Simulation summary

We ran r2SCAN on Rh6Mg5Sb in No. 71 and found that its imaginary part of the interband dielectric function at 3 eV is 9.4 and its imaginary part of the interband dielectric function at 5 eV is 7.1.

We ran r2SCAN+rVV10 on Na3PaSn2Se6 in C2/m and found that its calculated direct gap Eg,dir with spin-orbit coupling included is 0.90 eV.

We ran r2SCAN on BiAuPd6Ba2 in No. 148 (remark: metallic, and in good metals electrons carry most of the heat) and found that its bulk/shear modulus ratio is 4.60, its speed of longitudinal sound waves is 3.38 km s⁻¹, its shear wave velocity is 1.39 km s⁻¹, its vm is 1.57 km s⁻¹, its ΘD is 164 K and its lower limit of lattice thermal conductivity is 0.42 W/(m·K).

We ran r2SCAN+rVV10 on C18H14Cl2N2O2 in No. 2 and found that its energy above the convex hull is 266 meV per atom, its cohesive energy of the solid is 5.13 eV/atom and its mass per unit volume is 1.55 g/cm^3.

We ran PBEsol on Cu4Hg in No. 87 and found that its bulk modulus B0 is 146 GPa.

We ran r2SCAN+U on Ca2TaMoO6 in C2/m and found that its dNN(Ta–O) is 1.98 angstrom, its dNN(Mo–O) is 2.10 angstrom and its dNN(Ca–O) is 2.32 angstrom.

When NaCr3O8 in C2/m is calculated with r2SCAN+U, the V/N is 13.1 Å^3/atom.

We ran r2SCAN+U shifted to the HSE06 gap on RbCoF4 in P-1 and found that its refractive index for 589 nm light polarised at an angle of 42° to the a-axis is 1.49, its n (λ = 589 nm, E at 47° to b) is 1.53 and its index of refraction at 589 nm for light polarized 49° from the c-axis is 1.59.

We ran HSE06 on Mn4N in No. 221 (ε_[111] = +0.8%, uniaxial) (remark: doubtful) and found that its V/N is 13.6 Å^3/atom. Experiment gives unstrained Mn4N (Pm-3m) a volume of 11.57 Å³/atom (diffraction).

We ran r2SCAN+rVV10 shifted to the HSE06 gap on C24H32N2NiO10 in P-1 and found that its static index of refraction (electronic only) is 1.73, its electronic contribution to the dielectric constant is 2.99, its optical constant n at 589 nm is 1.78, its static electronic birefringence is 0.407, its birefringence at 589 nm is 0.464 and its Abbe number (νd) is 22.

We ran derived from the RPA on the volume (on r2SCAN's orbitals) on CrB-type ScSi in No. 63 and found that its density (RPA) is 3.37 g/cm^3. Experiment gives it a density of 3.363 g/cm³ (X-ray).

We ran r2SCAN on NbZrTiN2 in No. 160 and found that its V/N is 12.7 Å^3/atom.